DFT results

C17H15CdNO6 (space group No. 15), Va_{C}^× defect, at (0.12, 0.21, 0.29), Wyckoff 8f, μ_C at the C-rich limit by r²SCAN+rVV10 -> defect formation energy 0.6 eV
InSbSe (space group No. 6) by r²SCAN+rVV10 -> calculated excess of a free layer's least direct gap over its band gap 0.22 eV, depth of a free layer's highest filled level below the vacuum's 5.70 eV, step in the vacuum level across a free layer 0.51 eV, calculated excess of a free layer's band gap over the crystal's 0.70 eV, net moment of a free layer 0 μB per nm²
KHoBeF6 (space group No. 11) by r²SCAN -> shear modulus 29.7 GPa, Young's modulus 75.4 GPa, Poisson ratio 0.27, density 4.67 g/cm³, hydrostatic bulk modulus 50.9 GPa, universal anisotropy index 0.98
BiNi2SbO6 (space group No. 146) by r²SCAN+U -> electron mass (in the ab plane) 3.3 m_e, electron mass (along c) 4.7 m_e
ordered LiBr0.5Cl0.5 (space group No. 115) by r²SCAN -> mean electron mass 0.49 electron masses
AgPd2F5 (space group C2/m) by r²SCAN (remark: elastically unstable) -> elastic constant (C11) 51.2 GPa, elastic constant (C12) 29.5 GPa, elastic constant (C13) 49.7 GPa, elastic constant (C22) 92.4 GPa, elastic constant (C23) 38.9 GPa, elastic constant (C33) 78.8 GPa
LaNiPt3B (space group No. 191) by r²SCAN -> nearest neighbours (Pt–B) 2.22 Å, nearest neighbours (Ni–Pt) 2.63 Å, nearest neighbours (La–Ni) 3.15 Å, nearest neighbours (La–Pt) 3.15 Å
Na2CrH2F8 (space group No. 12) by r²SCAN+U -> mean spins with what they induce (Cr) 2 μB
Ta5NbW (space group No. 8) by GGA-PBEsol -> volume 17 Å³ per atom
BaBiF7 (space group No. 205) by r²SCAN -> bulk over shear modulus 2.27, longitudinal sound speed 3.58 km/s, transverse sound speed 1.89 km/s, mean sound speed 2.11 km/s, Debye temperature 260 K, minimum lattice thermal conductivity 0.70 W/(m K)
Bi2MnSe4 (space group C2/m) by r²SCAN+rVV10 -> largest spin moment within a sphere 4.39 μB
ordered TiI0.5BrCl0.5 (space group No. 31) by r²SCAN+U+rVV10 -> Curie Weiss temperature -111 K
chalcopyrite Ga0.5Al0.5As by HSE06 + spin-orbit coupling -> undoped conductivity over relaxation time (900 K) 4.2e-05 ×10¹⁸ per Ω m s
Pb2NiO3F (space group No. 129) by optB86b-vdW (remark: doubtful: it includes the strain energy of another functional's geometry) -> energy of formation -1.4 eV per atom
CaNi2B2 (space group C2/c) by r²SCAN -> elastic constant (C44) 84.5 GPa, elastic constant (C55) 80.9 GPa, elastic constant (C66) 67.6 GPa, elastic constant (C15) -1.2 GPa, elastic constant (C25) -17.4 GPa, elastic constant (C35) 4.7 GPa
HfZnNiAl (space group No. 186) by MACE-MPA-0 (machine-learned potential) -> lowest optical phonon at the zone centre (negative if imaginary) 85.56 cm⁻¹
amorphous In0.82W0.12Ga0.06Ox by r²SCAN with HSE06's shift (remark: a learned potential made the glass) -> calculated Tauc gap 2.802 eV, refractive index at 633 nm 2.094
ScZrRu2 (space group Fm-3m), (110) surface by r²SCAN -> work function 4.1 eV
NaCeSnCl6 (space group No. 163) by HSE -> calculated band gap 4.2 eV
Ba2Mg3H10 (space group No. 12) by r²SCAN shifted to the HSE06 gap -> onset of direct absorption at 1 per μm 4.49 eV, calculated onset above band gap 0.46 eV, onset of direct absorption at 10 per μm 4.80 eV, direct absorption at 589 nm 0.00 per μm, efficiency of an ideal solar cell 0.5 μm thick by direct absorption 0.0 %
magnesium metasilicate perovskite by HSE -> electronic permittivity 3.16, refractive index 1.78, birefringence 0.005, reflectance below the gap 0.079, electronic polarisability 4.07 Å³ per formula unit [experiment: refractive index 1.738 (orthorhombic perovskite, single crystal, at 589 nm, greatest principal value); MgSiO3 (Pbca): electronic permittivity 2.76 (along a, 60 K, polarised infrared reflectance); MgSiO3 (enstatite, Pbca): size of the birefringence 0.009 (single crystal, at 589 nm, natural mineral, gamma minus alpha)]
CrS2 (chromium disulfide) (space group No. 160) by r²SCAN+rVV10 -> hole mass (in the ab plane) 4.3 m_e, hole mass (along c) 4.3 m_e
Co3CrN4 (space group I-42m) by HSE -> calculated gap of one spin 0.46 eV
Tl3Sc(BO3)2 (space group No. 164) by r²SCAN + spin-orbit coupling -> valence spin splitting 0.00 meV, valence spin splitting coefficient α 0.00 eV Å, conduction spin splitting 0.00 meV, conduction spin splitting coefficient α 0.00 eV Å